Task: estimate the r2SCAN+rVV10 result for Li2AgP in P63/mmc, No. 194.
Answer: volume 15 Å³/atom

Task: estimate the r2SCAN+rVV10 result for Li3TlN in P3m1, No. 156.
Answer: mass per unit volume 5.57 g/cm3, signed distance to the hull of all other phases (positive above) 59 meV per atom, cohesive energy E_c 2.71 eV per atom and DOS(E_F) 0.14 per eV per atom

Q: What does r²SCAN give for Be in P-3m1?
A: The formation energy from the elements is 0.0 eV per atom.

Task: estimate the r²SCAN result for CsNpF6 in R-3, No. 148.
Answer: calculated minimum direct energy gap 1.30 eV

Q: What does r2SCAN+rVV10 give for Sn2P2Se6 in P21/c, No. 14?
A: The net spin moment is 0.0 μ_B/atom.

Q: What does PET-MAD-S 1.6 (machine-learned potential) give for anatase (TiO2)?
A: The volume is 11 Å³/atom.
As measured, TiO2 (I41/amd) has a volume of 11.35 Å³/atom (298 K, diffraction).

Task: estimate the r2SCAN+rVV10 result for BaTaS3 in P63/mmc, No. 194.
Answer: minimum plasma energy over polarizations 1.50 eV, solar absorptance of a flat surface 70 %, LSPR quality factor −ε′/ε″ (λ = 633 nm) 0.00 and 633 nm reflectivity 24 %

Q: What does GGA-PBE give for Heusler Co2ZrSn in Fm-3m, No. 225?
A: The mass per unit volume is 8.75 g/cm3, the signed distance to the hull of all other phases (positive above) is 1 meV per atom, the cohesive energy E_c is 5.24 eV per atom and the DOS(E_F) is 0.22 per eV per atom.
In experiments on it, the density is 8.99 g/cm³ (AlCu2Mn type, X-ray density).

Task: estimate the r²SCAN result for Bi2O3 in C2/m, No. 12.
Answer: high-frequency dielectric constant ε_∞ (r2SCAN) 6.59

Task: estimate the r²SCAN result for Lu2Zn3P4 in P63/mmc, No. 194.
Answer: formation energy from the elements -1.0 eV per atom

Q: What does GGA-PBE give for PbB2O4 in C222, No. 21?
A: The formation energy from the elements is -1.8 eV per atom.
In experiments on PbB2O4 (phase not stated), the formation enthalpy is -2.304 eV/atom (298 K).

Task: estimate the PET-MAD-S 1.6 (machine-learned potential) result for TaWGe4 in P4/mmm, No. 123 (remark: without LO-TO splitting).
Answer: highest optical phonon frequency at Γ 246 cm^-1

Task: estimate the r²SCAN result for Sc2CoAl4Si2 in I4/mmm.
Answer: mass per unit volume 3.52 g/cm3, signed distance to the hull of all other phases (positive above) -10 meV per atom, cohesive energy E_c 4.64 eV per atom and DOS(E_F) 0.23 per eV per atom

Q: What does r2SCAN+U give for Fe8GeSi3O16 in P-4m2, No. 115?
A: The mass per unit volume is 5.00 g/cm3.

Task: estimate the r2SCAN+rVV10 result for Li4(B12H12)Cl2 in R-3, No. 148.
Answer: mass per unit volume 1.26 g/cm3 and cohesive energy E_c 4.31 eV per atom

Q: What does r2SCAN+U give for RbNa2NiF6 in P-1?
A: The formation energy from the elements is -2.6 eV per atom.

Q: What does G0W0 with spin-orbit coupling give for YAlO3 in R-3c, No. 167?
A: The calculated energy band gap is 7.7 eV.

Q: What does r²SCAN give for AcHfO3 in Pm-3m, No. 221?
A: The volume is 14 Å³/atom.

Q: What does GGA-PBE give for CdCrF6 in R-3, No. 148?
A: The volume is 15 Å³/atom.
In the lab, it shows a volume of 13.42 Å³/atom (diffraction).

Q: What does r²SCAN give for cubic AlP?
A: The volume is 21 Å³/atom.

Task: estimate the GGA-PBE result for La2RuAlO6 in I4/m, No. 87 (+0.75% biaxial strain parallel to (001)).
Answer: net spin moment 0.1 μ_B/atom

Task: estimate the r²SCAN result for Hf3Si2 in P4/mbm, No. 127.
Answer: net spin moment 0.0 μ_B/atom

Q: What does r2SCAN+rVV10 give for Sr2EuBiO6 in R-3, No. 148?
A: The mass per unit volume is 6.92 g/cm3, the signed distance to the hull of all other phases (positive above) is 17 meV per atom and the cohesive energy E_c is 5.12 eV per atom.

Q: What does SevenNet-l3i5+D3(BJ) (machine-learned potential) give for a sheet of Mg2BrCl3 in C2/m (1 layer)?
A: The cleaving energy is 0.2 J/m2.